DFT results

Crystal  Symmetry  Case  Functional  Remark  Result  experiment
B$_{2}$PSb  R3m  +1.5% equibiaxial strain in (11-20)  revTPSS  doubtful: the gap is so narrow that the bands may be crossed or inverted  computed smallest direct gap 1.351 eV  -
C$_{10}$H$_{8}$Br$_{2}$Cl$_{2}$N$_{2}$Pd  P-1  0.5 GPa  TASK  -  computed smallest direct gap 2.927 eV  -
vanadium pentoxide  I4/mmm  -  r2SCAN  -  computed smallest direct gap 0.444 eV  V2O5 (Pmmn): smallest direct gap = 2.3 eV (powder, diffuse reflectance)
Ge$_{4}$S$_{2}$SeTe  Cm  -  M11  -  computed smallest direct gap 4.754 eV  -
half-Heusler TiNiGe  F-43m  (110) surface, 7.9 Å film  GW (G0W0 from r2SCAN)  doubtful  computed smallest direct gap 0.552 eV  -
CaMgC3  Pmn21  -  PBEsol  -  computed smallest direct gap 1.765 eV  -
C$_{5}$H$_{5}$NO$_{3}$  Pnma  1 GPa  HSE06+D3(BJ)  -  computed smallest direct gap 4.993 eV  -
SrPtO$_{3}$  Imma  -  PBEsol  -  computed smallest direct gap 0.257 eV  -
MgMoN$_{2}$  P6$_{3}$/mmc  -  SCAN  -  computed smallest direct gap 1.777 eV  -
Sr$_{2}$BiSbO$_{6}$  R-3  4 GPa  N12-SX  -  computed smallest direct gap 4.369 eV  -
ZnSe  Pmmn  -  WC  -  computed smallest direct gap 1.142 eV  ZnSe (F-43m): band gap = 2.7 eV (p-type)
SbO$_{2}$IF$_{8}$  P2$_{1}$/c  2 GPa  r2SCAN+D3(BJ)  -  computed smallest direct gap 3.411 eV  -
Rb$_{2}$LiAuH$_{6}$  I4/mmm  -  r2SCAN  -  computed smallest direct gap 3.015 eV  -
ReO3-type calcium hexafluorozirconate  -  +1.6% equibiaxial strain in (001)  AM05  -  computed smallest direct gap 6.846 eV  -
Sn$_{2}$Ge$_{3}$S$_{2}$Te$_{3}$  Cm  +1% uniaxial strain parallel to [100]  DD-r2SCANH  -  computed smallest direct gap 0.858 eV  -
ordered Mg$_{0.5}$Cd$_{0.5}$Se  P-4m2  -1.5% equibiaxial strain in (100)  TASK  -  computed smallest direct gap 2.958 eV  -
Ba$_{2}$SrSeO$_{6}$  Fm-3m  -  TM  -  computed smallest direct gap 2.929 eV  -
BaSiF6  Fm-3m  -  PBEsol  -  computed smallest direct gap 7.125 eV  -
MgCdZn$_{2}$S$_{4}$  I-4m2  -  TASK  -  computed smallest direct gap 2.210 eV  -
Cd3SSeTe  P3m1  -  HSE06  -  computed smallest direct gap 0.901 eV  -
Mg$_{5}$ZnS$_{4}$Te$_{2}$  P3m1  -  WC  -  computed smallest direct gap 0.681 eV  -
HgGa$_{4}$As$_{4}$S  R3m  -  HISS  -  computed smallest direct gap 1.571 eV; hole mass (harmonic mean over directions) 0.171 m_e  -
dicopper tin trisulfide  Imm2  12 GPa  HSE03  -  computed smallest direct gap 0.679 eV  -
BaPbF6  R-3  +4.5% shear strain between [1-100] and [0001]  HSE06  -  computed smallest direct gap 5.490 eV  -
GaAl$_{4}$As$_{4}$P  I-4m2  -  M08-SO  -  computed smallest direct gap 3.921 eV  -
YCuSnS3  P2_1/m, No. 11  (001) biaxial strain, ε∥ = +3%, ε⊥ = 0  HSE06  -  computed smallest direct gap 2.270 eV; energy relative to the unstrained cell 11.58 meV/atom; mean in-plane stress, positive in tension 2.621 GPa  -
CaSnCl$_{4}$  C2/m  +2.4% equibiaxial strain in (100)  MS1  -  computed smallest direct gap 3.328 eV  -
ordered In$_{0.75}$Ga$_{0.25}$N  I-42m  +1% equibiaxial strain in (001)  B3LYP  -  computed smallest direct gap 1.252 eV  -
GaInPAs  Pmm2  at 2 GPa  QSGW  -  computed smallest direct gap 1.639 eV  -
ScIn$_{2}$GaN$_{4}$  C2/m  -  HSE06  -  computed smallest direct gap 2.416 eV  -
Na$_{2}$LiRhCl$_{6}$  R3  +0.8% uniaxial strain parallel to [0001]  vdW-DF  -  computed smallest direct gap 1.756 eV  -
Li$_{3}$LaSb$_{2}$  P-3m1  -  r2SCANh  -  computed smallest direct gap 1.337 eV  -